First-principles data

Ce2Rb2S5 (No. 64) by r2SCAN+rVV10 → single-crystal elastic constant C44 34.6 GPa, single-crystal elastic constant C55 15.6 GPa, single-crystal elastic constant C66 10.8 GPa
CaSrTeSe (No. 160) by r2SCAN and r2SCAN+rVV10 (remark: signs depend on the cell's orientation) → electro-optic coefficient r33 0.41 pm/V, electro-optic coefficient r13 0.11 pm/V, electro-optic coefficient r22 0.07 pm/V, electro-optic coefficient r51 0.06 pm/V
InPO4 (No. 216) by vdW-DF2 → volume per atom 24.1 Å³ per atom; vs expt.: InPO4 (Cmcm): volume = 11.75 Å³/atom (diffraction)
AlGa4Mg2Ba (No. 166) by r2SCAN → barium 5p occupation number per atom 5.9, EF-referenced center of mass of the occupied Ba 5p partial DOS -13.83 eV, gallium 4s occupation number per atom 1.4, EF-referenced center of mass of the occupied Ga 4s partial DOS -5.73 eV, gallium 4p occupation number per atom 2.5, EF-referenced center of mass of the occupied Ga 4p partial DOS -2.82 eV
α-U by r2SCAN → DOS(EF) 1.90 per eV per atom
Fe7Re2 (No. 164) by r2SCAN → bulk modulus B 230 GPa
BiSe2 (P1) by r2SCAN+rVV10 shifted to the HSE06 gap → calculated absorption edge offset above Eg 0.32 eV, direct absorption onset at α = 10 μm⁻¹ 1.77 eV, direct absorption coefficient at 589 nm 23 per μm, ideal solar cell efficiency for a 0.5 μm thick absorber with direct absorption only 22.8 %
Sc2Hf4Ta3 (P63/mcm) by PBEsol → bulk modulus B 122 GPa
InCu2BaSe4 (No. 121) by r2SCAN+rVV10 → Vzz(Ba) -2.29 ×10²¹ V/m², (Vxx − Vyy)/Vzz at the Ba site 0.00, modulus of the barium nuclear quadrupole coupling e²Qq/h 13.1 MHz, highest pure quadrupole resonance frequency of barium 6.54 MHz, Vzz(Cu) 1.95 ×10²¹ V/m², (Vxx − Vyy)/Vzz at the Cu site 0.00
C2H12FN6O3P (Cm) by r2SCAN+rVV10 → oxygen 2p occupation number per atom 5.0, VBM-referenced center of mass of the occupied O 2p partial DOS -2.44 eV, nitrogen 2p occupation number per atom 4.2, VBM-referenced center of mass of the occupied N 2p partial DOS -4.92 eV, fluorine 2p occupation number per atom 5.5, VBM-referenced center of mass of the occupied F 2p partial DOS -5.15 eV
Pd3RuSc4 (No. 123) by r2SCAN → average Bader volume of Sc 10.6 Å3, average Bader volume of Ru 24.0 Å3, average Bader volume of Pd 24.3 Å3
SrGa2GeO6 (C2/c) by r2SCAN → distance to the convex hull 84 meV per atom, cohesive energy (E_coh) 5.07 eV atom⁻¹, density 4.64 g/cc